Calculated properties

formula, space group, case, measured, functional, remark, result
SrRh2InSn, #129, -, -, DFT-r2SCAN, -, reflectivity at 450 nm 55 %; reflectivity at 550 nm 53 %; reflectivity at 633 nm 61 %; reflectivity at 650 nm 62 %
AlTaO4, #109, W substitutional on Ta, -, r2SCAN with HSE06 band edges, -, number of unpaired electrons in the +1 charge state 0.00; number of unpaired electrons in the 0 charge state 1
Sc3Ni8Sn, #160, -, -, DFT-r2SCAN, -, imaginary dielectric function ε_2 (interband only) at 3 eV 13; imaginary dielectric function ε_2 (interband only) at 5 eV 8.6
RbMgIrCl6, #149, -, -, DFT-PBEsol, -, lattice parameter a 6.250 Å; lattice parameter c 7.376 Å; ρ 3.425 g/cm³; mean nearest-neighbour distance 2.459 Å
Hf2ZrN4, #63, (130) face, -, r2SCAN+rVV10, -, surface energy per unit area 2.0 J/m²
GeRhTe3, #148, "2D form, 1L", -, PBEsol+DMFT, -, largest screened d-shell local moment in the paramagnetic phase 0.008 μB; maximum short-time (τ = 0) d-shell moment 1.128 μB
cubic Laves phase EuAl2, -, -, density = 5.098 g/cm³ (X-ray density), DFT-r2SCAN, -, modulus of rigidity 48.2 GPa; Young's modulus E 114 GPa; Poisson's ratio (μ) 0.19; ρ 5.26 g/cm³; bulk modulus of elasticity 60.7 GPa; universal anisotropy factor A_U 0.00
zinc-blende InSb, F-43m, "Co on In's site, in the growth that favours it most", -, r2SCAN+rVV10 with HSE06 band edges, further charges may be stable, E_form at the VBM (q = -1) 1.57 eV; E_form at the VBM (q = -2) 2.39 eV
beta-Na2S2, #194, -, "formation enthalpy = -398 kJ/mol (powder, 298.15 K, experimental value quoted from the National Bureau of Standards tables)", DFT-r2SCAN, -, heat of formation -1.0 eV atom⁻¹
ScTiC2, #194, -, -, DFT-r2SCAN, -, L* value 70; colour parameter a* -2; CIELAB b* 10; CIELAB chroma 10
La2Ni2Te, P-6m2, -, -, r2SCAN+rVV10, -, bare Drude plasma energy 2.20 eV; lowest bare plasma energy over all polarisations 1.28 eV; ħω of the lowest plasmon 12.92 eV; solar absorptance of an opaque sample 54 %; daylight transmittance of a 10 nm film 32 %; width of the photon-energy range with hyperbolic dispersion 0.00 eV
GdHICl, #164, -, -, r2SCAN+rVV10 shifted to the HSE06 gap, -, long-wavelength index of refraction 2.10; optical dielectric constant 4.43; n(589 nm) 2.16; birefringence Δn at long wavelengths 0.058; optical birefringence at 589 nm 0.067; V-number 26